Calculated properties

* monoclinic Al3Se2S2 [C2/m]: DFT-HSE06 V/N 19 Å³/atom
* orthorhombic Cu3AsS4 [Pmc21]: DFT-PBEsol V/N 18 Å³/atom [measured: Cu3AsS4 (Pmn21): volume 18.46 Å³/atom (diffraction)]
* trigonal ytterbium oxysulfide [P-3m1]: DFT-r2SCAN V/N 15 Å³/atom
* InSn [P4/mmm], +2% uniaxial strain along [100]: optPBE-vdW (remark: doubtful: the k-mesh, or the interpolation on it, may be too coarse) V/N 29 Å³/atom
* triclinic C15H15NO4S [P-1]: r²SCAN+rVV10 V/N 10 Å³/atom
* hexagonal SrCa2Be6Al3P9 [P63]: DFT-r2SCAN V/N 18 Å³/atom
* monoclinic La4AsPTe2 [P2/m]: r²SCAN+rVV10 V/N 31 Å³/atom
* orthorhombic SrPdScSe3 [Cmcm]: DFT-r2SCAN V/N 23 Å³/atom
* trigonal CdZn2Se3 [P31m]: DFT-HSE06 V/N 25 Å³/atom
* monoclinic Pt3Ga5Ge [C2/c]: DFT-r2SCAN V/N 18 Å³/atom
* rhombohedral GaAlO3 [R3m]: DFT (LDA) V/N 9 Å³/atom
* tetragonal W4Ni [I4/m], -2% biaxial strain in the (001) plane: MEAM (force field) (remark: doubtful: it relaxed to a cell whose proportions differ from the given one's by over 8%) V/N 14 Å³/atom
* tetragonal MgTaPd6 [P4/mmm]: SG4 V/N 15 Å³/atom
* orthorhombic CaMgIrSn [Cmc21]: DFT-r2SCAN V/N 22 Å³/atom
* orthorhombic Mg2Pt4B [Cmmm]: PET-OMAD-S (machine-learned potential) V/N 15 Å³/atom
* rhombohedral RbErS2 [R-3m]: r²SCAN+rVV10 V/N 26 Å³/atom [measured: volume 26.67 Å³/atom (293 K, diffraction)]